Simulation summary

Q: What does MACE-MPA-0 (machine-learned potential) give for O3SrTa (No. 127)?
A: The elastic tensor component C44 is 48.48 GPa, the Poisson's ratio from the Hill-averaged bulk and shear moduli is 0.325, the polycrystalline longitudinal elastic wave velocity v_l is 5.749 km s⁻¹, the speed of sound (shear waves, polycrystal) is 2.927 km s⁻¹ and the Debye temperature Θ_D from the average sound velocity is 411.5 K.

Task: estimate the PET-OMat-S (machine-learned potential) result for Fe5Zn (No. 123).
Answer: elastic tensor component C44 87.81 GPa, Poisson's ratio from the Hill-averaged bulk and shear moduli 0.301, polycrystalline longitudinal elastic wave velocity v_l 4.736 km s⁻¹, speed of sound (shear waves, polycrystal) 2.525 km s⁻¹ and Debye temperature Θ_D from the average sound velocity 367.6 K

Task: estimate the r2SCAN meta-GGA result for Cs3HO4S (No. 215) (on the lattice of Cs3SO4F).
Answer: elastic tensor component C44 11.04 GPa, Poisson's ratio from the Hill-averaged bulk and shear moduli 0.293, polycrystalline longitudinal elastic wave velocity v_l 3.206 km s⁻¹, speed of sound (shear waves, polycrystal) 1.736 km s⁻¹ and Debye temperature Θ_D from the average sound velocity 202.2 K

Task: estimate the DFT (PBEsol) result for Co3PdN (Pm-3m).
Answer: elastic tensor component C44 92.41 GPa, max. atomic spin moment m_s 1.504 μB, Poisson's ratio from the Hill-averaged bulk and shear moduli 0.304, polycrystalline longitudinal elastic wave velocity v_l 6.450 km s⁻¹, speed of sound (shear waves, polycrystal) 3.421 km s⁻¹ and Debye temperature Θ_D from the average sound velocity 520.1 K
When Co3PdN (Pm-3m) is measured, the ordered moment is 1.2 μB (film, for Co, magnetometry).

Task: estimate the HSE06+D3(BJ) result for HfPtSe6Sn (No. 146).
Answer: elastic tensor component C44 12.93 GPa

Task: estimate the SevenNet-l3i5 (machine-learned potential) result for Cu8Hg (No. 139).
Answer: elastic tensor component C44 45.14 GPa, Poisson's ratio from the Hill-averaged bulk and shear moduli 0.397, polycrystalline longitudinal elastic wave velocity v_l 4.050 km s⁻¹, speed of sound (shear waves, polycrystal) 1.673 km s⁻¹ and Debye temperature Θ_D from the average sound velocity 240.0 K

Q: What does PET-MAD-S 1.6 (machine-learned potential) give for Cu3Ta (No. 225)?
A: The elastic tensor component C44 is 93.97 GPa and the Poisson's ratio from the Hill-averaged bulk and shear moduli is 0.394.

Q: What does SevenNet-0 (machine-learned potential) give for Ni4Re (No. 87)?
A: The elastic tensor component C44 is 86.15 GPa, the Poisson's ratio from the Hill-averaged bulk and shear moduli is 0.390, the polycrystalline longitudinal elastic wave velocity v_l is 5.194 km s⁻¹, the speed of sound (shear waves, polycrystal) is 2.203 km s⁻¹ and the Debye temperature Θ_D from the average sound velocity is 327.1 K.

Q: What does MACE-MPA-0 (machine-learned potential) give for FeNi4 (No. 87)?
A: The elastic tensor component C44 is 136.4 GPa, the Poisson's ratio from the Hill-averaged bulk and shear moduli is 0.299, the polycrystalline longitudinal elastic wave velocity v_l is 6.141 km s⁻¹, the speed of sound (shear waves, polycrystal) is 3.291 km s⁻¹ and the Debye temperature Θ_D from the average sound velocity is 490.2 K.

Task: estimate the PET-MAD-S 1.6 (machine-learned potential) result for AgAlZr2 (No. 139).
Answer: elastic tensor component C44 81.42 GPa, Poisson's ratio from the Hill-averaged bulk and shear moduli 0.324, polycrystalline longitudinal elastic wave velocity v_l 4.836 km s⁻¹, speed of sound (shear waves, polycrystal) 2.469 km s⁻¹ and Debye temperature Θ_D from the average sound velocity 306.4 K

Task: estimate the PET-OMat-S (machine-learned potential) result for Dy4Se3Si (No. 139).
Answer: elastic tensor component C44 24.69 GPa, Poisson's ratio from the Hill-averaged bulk and shear moduli 0.263, polycrystalline longitudinal elastic wave velocity v_l 4.075 km s⁻¹, speed of sound (shear waves, polycrystal) 2.313 km s⁻¹ and Debye temperature Θ_D from the average sound velocity 264.6 K

Q: What does PET-OMat-S (machine-learned potential) give for GdMnRuSi2 (No. 119)?
A: The elastic tensor component C44 is 88.98 GPa, the Poisson's ratio from the Hill-averaged bulk and shear moduli is 0.274, the polycrystalline longitudinal elastic wave velocity v_l is 5.733 km s⁻¹, the speed of sound (shear waves, polycrystal) is 3.201 km s⁻¹ and the Debye temperature Θ_D from the average sound velocity is 417.0 K.

Task: estimate the SevenNet-l3i5 (machine-learned potential) result for AlO2Pd (No. 194).
Answer: elastic tensor component C44 32.85 GPa, Poisson's ratio from the Hill-averaged bulk and shear moduli 0.299, polycrystalline longitudinal elastic wave velocity v_l 6.026 km s⁻¹, speed of sound (shear waves, polycrystal) 3.226 km s⁻¹ and Debye temperature Θ_D from the average sound velocity 485.4 K

Q: What does PET-OMat-S (machine-learned potential) give for ordered Ge0.5Si0.5S2 (No. 82)?
A: The elastic tensor component C44 is 23.37 GPa, the Poisson's ratio from the Hill-averaged bulk and shear moduli is 0.205, the polycrystalline longitudinal elastic wave velocity v_l is 4.048 km s⁻¹, the speed of sound (shear waves, polycrystal) is 2.466 km s⁻¹ and the Debye temperature Θ_D from the average sound velocity is 279.5 K.

Q: What does DFT (PBEsol) give for Na2SiTe4Zn (No. 82) (at 2 GPa)?
A: The elastic tensor component C44 is 10.56 GPa.

Task: estimate the MACE-MPA-0 (machine-learned potential) result for Ti2NbGe2 (P4/mbm).
Answer: elastic tensor component C44 95.48 GPa, Poisson's ratio from the Hill-averaged bulk and shear moduli 0.258, polycrystalline longitudinal elastic wave velocity v_l 6.371 km s⁻¹, speed of sound (shear waves, polycrystal) 3.637 km s⁻¹ and Debye temperature Θ_D from the average sound velocity 476.1 K

Q: What does EAM (force field) give for W4Ag (I4/m)?
A: The elastic tensor component C44 is 133.2 GPa, the Poisson's ratio from the Hill-averaged bulk and shear moduli is 0.295, the polycrystalline longitudinal elastic wave velocity v_l is 4.946 km s⁻¹, the speed of sound (shear waves, polycrystal) is 2.666 km s⁻¹ and the Debye temperature Θ_D from the average sound velocity is 347.9 K.

Task: estimate the DFT (PBEsol) result for GaNiRuSc (No. 216).
Answer: elastic tensor component C44 84.18 GPa, Poisson's ratio from the Hill-averaged bulk and shear moduli 0.311, polycrystalline longitudinal elastic wave velocity v_l 5.706 km s⁻¹, speed of sound (shear waves, polycrystal) 2.986 km s⁻¹ and Debye temperature Θ_D from the average sound velocity 413.9 K

Q: What does SevenNet-0 (machine-learned potential) give for Mg2ScSbO6 (R3)?
A: The elastic tensor component C44 is 81.31 GPa, the Poisson's ratio from the Hill-averaged bulk and shear moduli is 0.283, the polycrystalline longitudinal elastic wave velocity v_l is 7.551 km s⁻¹, the speed of sound (shear waves, polycrystal) is 4.152 km s⁻¹ and the Debye temperature Θ_D from the average sound velocity is 612.9 K.

Q: What does CHGNet 0.3.0 (machine-learned potential) give for Sr2Y2O5 (P4/mmm)?
A: The elastic tensor component C44 is 25.11 GPa, the Poisson's ratio from the Hill-averaged bulk and shear moduli is 0.337, the polycrystalline longitudinal elastic wave velocity v_l is 5.706 km s⁻¹, the speed of sound (shear waves, polycrystal) is 2.832 km s⁻¹ and the Debye temperature Θ_D from the average sound velocity is 365.0 K.

Task: estimate the DFT-LDA result for AlCCoFe2 (No. 123) (remark: doubtful).
Answer: elastic tensor component C44 132.4 GPa, Poisson's ratio from the Hill-averaged bulk and shear moduli 0.250, polycrystalline longitudinal elastic wave velocity v_l 8.264 km s⁻¹, speed of sound (shear waves, polycrystal) 4.769 km s⁻¹ and Debye temperature Θ_D from the average sound velocity 738.0 K

Q: What does r2SCAN meta-GGA give for MgScYAl (F-43m)?
A: The elastic tensor component C44 is 69.93 GPa, the Poisson's ratio from the Hill-averaged bulk and shear moduli is 0.225, the polycrystalline longitudinal elastic wave velocity v_l is 5.903 km s⁻¹, the speed of sound (shear waves, polycrystal) is 3.517 km s⁻¹ and the Debye temperature Θ_D from the average sound velocity is 408.5 K.

Q: What does DFT (PBEsol) give for SSc5Ta4 (No. 139)?
A: The elastic tensor component C44 is 46.48 GPa, the Poisson's ratio from the Hill-averaged bulk and shear moduli is 0.278, the polycrystalline longitudinal elastic wave velocity v_l is 4.417 km s⁻¹, the speed of sound (shear waves, polycrystal) is 2.448 km s⁻¹ and the Debye temperature Θ_D from the average sound velocity is 297.9 K.

Q: What does PET-MAD-S 1.6 (machine-learned potential) give for CsSbZn (No. 194)?
A: The elastic tensor component C44 is 13.13 GPa, the Poisson's ratio from the Hill-averaged bulk and shear moduli is 0.200, the polycrystalline longitudinal elastic wave velocity v_l is 3.226 km s⁻¹, the speed of sound (shear waves, polycrystal) is 1.977 km s⁻¹ and the Debye temperature Θ_D from the average sound velocity is 196.2 K.

Task: estimate the r2SCAN meta-GGA result for Ag2FeSe2O6 (R-3m) (remark: not the ground state).
Answer: elastic tensor component C44 -20.83 GPa and max. atomic spin moment m_s 3.578 μB

Task: estimate the PET-OMat-S (machine-learned potential) result for CuZrP2 (P4/nmm).
Answer: elastic tensor component C44 72.32 GPa, Poisson's ratio from the Hill-averaged bulk and shear moduli 0.276, polycrystalline longitudinal elastic wave velocity v_l 6.201 km s⁻¹, speed of sound (shear waves, polycrystal) 3.449 km s⁻¹ and Debye temperature Θ_D from the average sound velocity 463.2 K

Task: estimate the SevenNet-0 (machine-learned potential) result for Bi2NbO6Sr (No. 146) (remark: doubtful: it relaxed to a cell whose proportions differ from the given one's by over 8%).
Answer: elastic tensor component C44 19.61 GPa, Poisson's ratio from the Hill-averaged bulk and shear moduli 0.390, polycrystalline longitudinal elastic wave velocity v_l 3.551 km s⁻¹, speed of sound (shear waves, polycrystal) 1.506 km s⁻¹ and Debye temperature Θ_D from the average sound velocity 201.2 K

Q: What does r2SCAN meta-GGA give for fcc Ir?
A: The elastic tensor component C44 is 276.5 GPa, the Poisson's ratio from the Hill-averaged bulk and shear moduli is 0.239, the polycrystalline longitudinal elastic wave velocity v_l is 5.591 km s⁻¹, the speed of sound (shear waves, polycrystal) is 3.275 km s⁻¹ and the Debye temperature Θ_D from the average sound velocity is 445.4 K.
Experiment gives Ir (Fm-3m) a C44 of 256 GPa (fcc, 298 K), a Poisson's ratio of 0.26 (fcc, 298 K, annealed), a longitudinal speed of sound of 5.38 km/s (298 K), a transverse speed of sound of 3050 m/s (fcc) and a Debye temperature of 425 K (fcc, 0 K).

Task: estimate the PET-OMAD-S (machine-learned potential) result for SbZn2Zr (No. 119).
Answer: elastic tensor component C44 65.15 GPa, Poisson's ratio from the Hill-averaged bulk and shear moduli 0.252, polycrystalline longitudinal elastic wave velocity v_l 4.732 km s⁻¹, speed of sound (shear waves, polycrystal) 2.723 km s⁻¹ and Debye temperature Θ_D from the average sound velocity 342.4 K

Task: estimate the PET-OMat-S (machine-learned potential) result for AuCu2Fe (No. 166).
Answer: elastic tensor component C44 38.65 GPa, Poisson's ratio from the Hill-averaged bulk and shear moduli 0.391, polycrystalline longitudinal elastic wave velocity v_l 4.037 km s⁻¹, speed of sound (shear waves, polycrystal) 1.711 km s⁻¹ and Debye temperature Θ_D from the average sound velocity 240.2 K

Q: What does PET-OMAD-S (machine-learned potential) give for BaGa4Mg (No. 191)?
A: The elastic tensor component C44 is 25.92 GPa, the Poisson's ratio from the Hill-averaged bulk and shear moduli is 0.263, the polycrystalline longitudinal elastic wave velocity v_l is 3.713 km s⁻¹, the speed of sound (shear waves, polycrystal) is 2.105 km s⁻¹ and the Debye temperature Θ_D from the average sound velocity is 247.8 K.

Q: What does HSE06 hybrid DFT give for GeIrPt (No. 216)?
A: The elastic tensor component C44 is 65.16 GPa, the Poisson's ratio from the Hill-averaged bulk and shear moduli is 0.339, the polycrystalline longitudinal elastic wave velocity v_l is 4.660 km s⁻¹, the speed of sound (shear waves, polycrystal) is 2.298 km s⁻¹ and the Debye temperature Θ_D from the average sound velocity is 305.8 K.